BaNiO3 (2H-BaNiO3 type, P63/mmc, 10 atoms per cell) by measurement -> cell volume V 132 Å³
NaVO2 (R-3m, hexagonal axes, 12 atoms per cell, powder, 100 K, diffraction) by measurement -> cell volume V 125.1 Å³
Co21U2B6 (Cr23C6 type (tau), Fm-3m, Z = 4) by measurement -> cell volume V 1183 Å³
LuSnPd2 (Fm-3m, Z = 4, diffraction) by measurement -> cell volume V 293.4 Å³